Computed values

Ca₄CuZn₃ (space group Pmm2, No. 25) / r²SCAN / elastic modulus c44 16.2 GPa / elastic modulus c55 20.7 GPa / elastic modulus c66 22.9 GPa
BiIn2TaO8 (space group Cmmm) / r²SCAN / occupation n_6s per Bi atom 1.0 / DOS-weighted average of E − E_VBM over occupied Bi 6s states -9.01 eV / occupation n_6p per Bi atom 1.1 / DOS-weighted average of E − E_VBM over occupied Bi 6p states -4.29 eV / occupation n_5s per In atom 0.5 / DOS-weighted average of E − E_VBM over occupied In 5s states -4.99 eV
YB6 (space group Pm-3m) / BEEF-vdW / compression modulus 172 GPa [experimental value: bulk modulus 165.9 GPa (cubic CaB6-type, 300 K, synchrotron X-ray diffraction in diamond anvil cell)]
NaAgO2 (space group Pmmm) / TPSS / m_h* (harmonic average over directions) 1.933 m₀
ZnInAlTe2Se2 (space group P1), at 300 K / r2SCAN+rVV10 / frequency at 50% cumulative lattice thermal conductivity for 100 nm grains 41 cm^-1 / frequency at 90% cumulative lattice thermal conductivity for 100 nm grains 77 cm^-1
Pd6Zn2B (space group Fm-3m) / r²SCAN / L* value 86 / colour parameter a* -1 / color parameter b* 7 / metric chroma C*_ab 7
IrSbTe (space group P2₁3, No. 198), temperature: 300 / Boltzmann equation in PET-MAD, on a structure that the potential relaxed and DFT didn't / direction-averaged lattice thermal conductivity at 300 K from the phonon BTE with a machine-learning interatomic potential 16.97 W/(m K) / MLIP-BTE lattice thermal conductivity κ_L in the best-conducting direction at 300 K 16.97 W/(m K) / lattice contribution to the thermal conductivity at 300 K, minimized over direction (Boltzmann equation, ML interatomic potential) 16.97 W/(m K) / highest-to-lowest directional ratio of lattice thermal conductivity κ_l at 300 K obtained by solving the BTE with a machine learning potential (MLP) 1.00 / orientation-averaged phonon thermal conductivity at 300 K excluding phonon-isotope scattering (BTE with MLIP force constants) 17.47 W/(m K) / mean ratio of phonon linewidth to phonon frequency at 300 K from the Boltzmann equation with MLIP force constants 0.22 %
CoCu (space group Pm3̄m, No. 221) / r2SCAN+rVV10 / volume per atom 11 Å3/atom
MoCrRh₄ (space group Amm2, No. 38) / r²SCAN / logarithmic derivative of the magnetic moment with respect to volume 1.95 / bulk modulus 247 GPa
Zn₂SeS (space group P4̄m2, No. 115) / r²SCAN / optical dielectric constant 5.90 / lattice contribution to the static dielectric constant 3.12 / index of refraction 2.43 / refractive index anisotropy (Δn) 0.001 / reflectivity below the band gap 0.174 / electronic polarizability volume 12.5 Å³ per formula unit
MnPa2SeS4 (space group C2/m) / r²SCAN / E_form -1.6 eV/atom
NbAuZn (space group I4mm) / r²SCAN / compression modulus 162 GPa